r²SCAN predicts that LaTi2Rh2 (space group I4/mmm) has an a-axis length of 4.301 Å, a unit cell dimension c of 10.78 Å, a ρ of 7.338 g/cm³, an average nearest-neighbour interatomic distance of 2.687 Å and a minimum distance between any two atoms of 2.525 Å.
r2SCAN+D3(BJ) predicts that a sheet of PtV2Se6 (space group C2/m) (2 layers) has an energy of cleavage of 0.50 J m⁻².
HSE06+SOC predicts that the InSb/Cd0.125Mg0.875Te interface, strained to InSb (110) (remark: this method failed a lab check: barrier for electrons) has a conduction band lineup (Cd0.125Mg0.875Te measured from InSb) of 1.164 eV.
PBEsol predicts that NaFeAlH6 (space group P312) (-0.75% biaxial strain in the (0001) plane) has a cell volume per atom of 8.8 Å³ per atom.
SOGGA gives Ni6AgBi (space group P4/mmm) a cell volume per atom of 12.5 Å³ per atom.
r2SCAN+U gives CaLaCoO4 (space group I4mm) an O 2p orbital occupancy per atom of 5.0 and a centre of gravity of the occupied O 2p states with respect to the top of the valence band of -2.37 eV.
derived from diffusion Monte Carlo on cohesion (with LDA's fixed nodes) and from the RPA on formation and cohesion (on r2SCAN's orbitals) gives C6H6O8N4 (space group P-1) a RPA underestimation of the cohesive energy of 0.20 eV/atom.
r²SCAN predicts that PbSb2O6-type SrSb2O6 (space group P-31m) (at 600 K) has an ω at 50% κph accumulation of 77 cm^-1 and an ω at 90% κph accumulation of 289 cm^-1.
SOGGA predicts that Si substituting for B (site 2 of 2) in InGa2B2As5 (space group R3m) (1 in 8) has a calculated gap between the highest occupied and lowest unoccupied levels of 0.000 eV.
r2SCAN+rVV10 with HSE06 band edges predicts that an orthorhombic Cs2P3(111)/cubic Ge(111) heterostructure has a valence band lineup (Cs2P3 measured from Ge) of -0.530 eV and a conduction band lineup (Cs2P3 measured from Ge) of 0.187 eV.
r2SCAN+rVV10 gives an orthorhombic Ni2Si(101)/rhombohedral Bi2Te2S(0001) stack a smallest cross-interface atomic separation of 2.42 Å.
r²SCAN predicts that Sc3Ni7B2 (space group P63/mmc) has a reflectance at a wavelength of 450 nm of 52 %, a reflectance at a wavelength of 550 nm of 58 %, a reflectance at a wavelength of 633 nm of 61 % and a reflectance at a wavelength of 650 nm of 62 %.
r2SCAN+rVV10 shifted to the HSE06 gap gives Tl2CaUSe4 (space group P2/m) a long-wavelength refractive index of 2.54, an electronic dielectric constant of 6.47, a real refractive index (589 nm) of 2.74, a long-wavelength Δn of 0.114, a birefringence value (Δn) at λ = 589 nm of 0.126 and a direct absorption edge (α = 1 μm⁻¹) of 2.39 eV.
r2SCAN+rVV10 gives Ti3Te4 (space group C2/m) a dNN(Ti–Te) of 2.72 Å.
r2SCAN shifted to the HSE06 gap predicts that Gd3NbO7 (space group Pnma) has an index of refraction for a-polarized light (589 nm) of 2.10, a nb(589 nm) of 2.17 and a refractive index at 589 nm for light polarized along c of 2.13.
r2SCAN+rVV10 gives a rhombohedral HgIn(10-14)/hexagonal Sm(0001) stack, fit 2 a W_sep of 2.24 J m⁻², a smallest cross-interface atomic separation of 3.12 Å and a V_CPD of 0.820 eV.
HSE06 predicts that BaSc2Te4 (space group Pnma) has a calculated minimum direct energy gap of 1.10 eV.
r²SCAN gives Zr2MnAu (space group P4/mmm) a net spin moment of 0.47 Bohr magnetons per atom.
r2SCAN+U predicts that NaUICl4 (space group C2/m) has an average Bader charge of Na of 0.90 e, an average Bader charge of U of 2.34 e, an average Bader charge of I of -0.53 e and an average Bader charge of Cl of -0.68 e.
r2SCAN+rVV10 predicts that ordered Ca3BiAs0.5P0.5 (space group P21/c) (at 300 K) has an ω at 50% κph accumulation of 33 cm^-1 and an ω at 90% κph accumulation of 204 cm^-1.
r²SCAN predicts that MgHg2 (space group I4/mmm) has a cell volume per atom of 21.7 Å³ per atom. Experimentally, MgHg2 (I4/mmm) has a volume of 21.60 Å³/atom (diffraction).
r²SCAN gives SrLa5Mg6 (space group Immm) a Sr-4d N(EF) per eV per Sr atom of 0.79, a La-5d N(EF) per eV per La atom of 1.55 and a La-4f N(EF) per eV per La atom of 0.11.
r2SCAN shifted to the HSE06 gap predicts that NaV2AsO8 (space group C2/m) has an index of refraction at 589 nm along a principal axis tilted 11° from a of 1.97, a nb(589 nm) of 1.98 and a n(589 nm) at 10° from c of 2.09.
r2SCAN+rVV10 predicts that C30H24Mo4N6Ni2O14 (space group P-1) has an average Bader charge of N of -1.33 e, an average Bader charge of H of 0.09 e, an average Bader charge of Ni of 1.38 e, an average Bader charge of Mo of 2.70 e, an average Bader charge of C of 0.21 e and an average Bader charge of O of -1.01 e.